Simulation summary

* Ag2BaGaMg (space group Imm2): r2SCAN meta-GGA bandwidth of hyperbolic dispersion 0.00 eV, mean imaginary dielectric constant ε₂ due to interband transitions at wavelengths of 800 to 2500 nm 36
* LiNbO3-type LiO3U: r2SCAN+U average self-force constant of Li 61 N/m, average self-force constant of U 458 N/m, average self-force constant of O 146 N/m
* alpha-TeO2 (space group P41212), Sn on Te's site: DD-RSH-CAM (remark: further charges may be stable) FWHM at 300 K of the luminescence from hole capture by a centre of charge -1 0.70 eV
* amorphous Hf48Y26Al20Zr6 oxide: r2SCAN+rVV10 (remark: a learned potential made the glass) specific mass 7.11 g/cm3
* Pt2RhTe6 (space group P-31m): r2SCAN+rVV10 bulk modulus B 60 GPa
* schafarzikite-type zinc antimonite: a hybrid's calculation of manganese's light (HSE06 ΔSCF on r2SCAN+U's structure, scaled to measurement) photon energy of Mn(II) emission 1.589 eV
* Mo2O8U (space group Pban): r2SCAN+U hole effective mass along [100] 0.84 m0
* CaCdP (space group C2/m): PET-OMat-S (machine-learned potential) heat of formation -0.70 eV/atom
* MoSe4W (space group P-6m2), molybdenum vacancy, under the most favorable growth conditions for the defect: r2SCAN+rVV10 with HSE06 band edges defect formation energy at mid-gap 3.35 eV
* AsIrS (space group Pca21), hole carriers: r2SCAN + SOC max. power factor/τ (T = 300 K) 26 ×10¹⁰ W/(m K² s), max. power factor/τ (T = 600 K) 55 ×10¹⁰ W/(m K² s), max. power factor/τ (T = 900 K) 71 ×10¹⁰ W/(m K² s)
* CuMg2AlS4 (space group I-4): PET-OMAD-S (machine-learned potential) V/N 20.2 A^3/atom
* Cu15Zn4Ge (space group P4/mmm): r2SCAN meta-GGA mean Cu Bader volume 11.9 Å3, mean Zn Bader volume 11.7 Å3, mean Ge Bader volume 14.6 Å3
* NaLuCl4 (space group Pbcn): r2SCAN+rVV10 V/N 26.0 A^3/atom
* CsF4KRb2 (space group Imm2): PBE0 lowest zone-center optical phonon frequency (negative if imaginary) -48.54 cm^-1
* Nb3Se6Y (space group P63/mcm): r2SCAN meta-GGA computed minimum direct band gap 0.90 eV
* Ga2I4KTl (space group P2/m): r2SCAN + SOC Eg (r2SCAN+SOC) 1.85 eV